DFT results

YInMo2O8 (P-3m1)
functional: r2SCAN+U
remark: has imaginary modes; without LO-TO splitting
maximum zone-center phonon frequency (no LO-TO splitting): 967 cm^-1

SrSnS3 (C2/m)
functional: HSEsol
remark: without LO-TO splitting
maximum zone-center phonon frequency (no LO-TO splitting): 371 cm^-1

Cd5Zn2Te7 (R3m)
functional: MACE-MPA-0 (machine-learned potential)
remark: without LO-TO splitting
maximum zone-center phonon frequency (no LO-TO splitting): 167 cm^-1

Ba2Y2AgAuSe2Te4 (Amm2)
functional: SevenNet-0 (machine-learned potential)
remark: without LO-TO splitting
maximum zone-center phonon frequency (no LO-TO splitting): 134 cm^-1

SnAlKO4 (I-4)
functional: PBEsol
remark: without LO-TO splitting
maximum zone-center phonon frequency (no LO-TO splitting): 812 cm^-1

Al2In2B3N7 (Imm2)
functional: SevenNet-0 (machine-learned potential)
remark: without LO-TO splitting
maximum zone-center phonon frequency (no LO-TO splitting): 1047 cm^-1

CaMoO3 (C2/c)
functional: r2SCAN+U
remark: has imaginary modes; without LO-TO splitting
maximum zone-center phonon frequency (no LO-TO splitting): 744 cm^-1

RbRaF6 (Pm-3), +2% uniaxial strain along [001]
functional: PET-MAD-S 1.6 (machine-learned potential)
remark: doubtful: the cells may differ in a second way, such as a distortion that only some of them made, so their differences needn't come from the stated change; without LO-TO splitting
maximum zone-center phonon frequency (no LO-TO splitting): 299 cm^-1

Mo2SrBaO8 (Pm), biaxial ε_∥ = +1.6%, (100) plane
functional: HSE06
remark: without LO-TO splitting
maximum zone-center phonon frequency (no LO-TO splitting): 954 cm^-1
experimental value: unstrained Mo2SrBaO8 (alloy, I41/a): highest zone-centre phonon 892 cm⁻¹ (FT-Raman)

Al2In4P3Sb3 (P3m1)
functional: PBEsol
remark: without LO-TO splitting
maximum zone-center phonon frequency (no LO-TO splitting): 420 cm^-1

Au3Cu (Pm-3m), +3.6% shear strain between [110] and [001]
functional: HSE06
remark: without LO-TO splitting
maximum zone-center phonon frequency (no LO-TO splitting): 161 cm^-1

Ca2SiO4 (C2/c)
functional: PBEsol
remark: without LO-TO splitting
maximum zone-center phonon frequency (no LO-TO splitting): 932 cm^-1

SbN3 (R3)
functional: PBEsol
remark: without LO-TO splitting
maximum zone-center phonon frequency (no LO-TO splitting): 899 cm^-1

Au3Li7 (C2/m)
functional: PBEsol
remark: without LO-TO splitting
maximum zone-center phonon frequency (no LO-TO splitting): 431 cm^-1

CoFeMn2Ba2P4 (C222)
functional: PBEsol
remark: without LO-TO splitting
maximum zone-center phonon frequency (no LO-TO splitting): 435 cm^-1

Ba6MgZnO8 (R32)
functional: PBEsol
remark: without LO-TO splitting
maximum zone-center phonon frequency (no LO-TO splitting): 635 cm^-1